Calculated properties

| Formula | Symmetry | Case | Theory | Result | expt. |
|---|---|---|---|---|---|
| Ca3Cu2O4Cl2 | I4/mmm | double counting: following, kelvin: 600 | PBEsol+DMFT at 600 K | proportion of states on the magnetic ions at that gap's poorer edge 62 % | - |
| cubic SrTiO3 | Pm-3m | at 10 GPa | GGA-PBEsol | mean high-frequency relative permittivity 6.282; n_avg (long-wavelength limit, mean over directions) 2.506; birefringence (n_e − n_o) 0.000 | SrTiO3 (cubic perovskite, Pm-3m) at ambient pressure: electronic permittivity 5.1 (single crystal, ellipsometry), refractive index 2.38 (single crystal, n0); SrTiO3 (phase not stated) at ambient pressure: size of the birefringence 0.0024 (single crystal, fully 18O-substituted, approximate low-temperature maximum, under 1.40 kV/cm along [110], rotating analyzer) |
| Sr4Ni11O25 | P-1 | - | r2SCAN+rVV10 | crystal density 4.81 g cm⁻³; atomisation energy per atom 4.79 eV per atom | - |
| orthorhombic TlF | Pbcm | - | the Bethe-Salpeter equation (on r2SCAN's bands) | BSE binding energy of the lowest singlet exciton 0.303 eV; splitting between the lowest singlet and the lowest bright exciton 0.000 meV; first bright exciton's total oscillator strength 3.37 per nm³ | - |
| Ca2FeH6 | Fm-3m | - | r²SCAN | magnetization M 0.00 Bohr magnetons per atom | - |
| LiZn2BO4 | Pnma | - | r²SCAN | V/N 9.7 Å³/atom | - |
| Hf3SnO8 | I-42m | - | GGA-PBE | calculated band gap 3.57 eV | - |
| LiNi3O4 | Cmmm | - | HSE | heat of formation -1.49 eV per atom | - |
| B1 CdS | - | - | GGA-PBEsol | V/N 19.6 Å³/atom | CdS (F-43m): volume 24.81 Å³/atom (diffraction) |
| C | R-3m | sheet, 2 layers | LDA | cleavage energy 0.18 J m⁻² | - |
| Na2HgSiTe4 | I-42m | - | r2SCAN+rVV10 | V/N 29.2 Å³/atom | - |
| LiLaN2 | Amm2 | - | r²SCAN | crystal density 5.58 g cm⁻³; atomisation energy per atom 4.50 eV per atom; D(E_F) 0.23 per eV per atom | - |